First-principles data

| Crystal | Space group | Case | Functional | Volume [A^3/atom] | lab value |
|---|---|---|---|---|---|
| graphite (C) | P63/mmc, #194 | started as P63/mmc | rev-vdW-DF2 | 9 | volume 8.82 Å³/atom (diffraction) |
| Tl3Y2PaS6 | C2/m | - | r2SCAN+rVV10 | 27 | - |
| CeMo6S8 | R-3 | - | r²SCAN | 19 | - |
| Mg2NiSbO6 | P21/m, #11 | - | r2SCAN+U | 10 | - |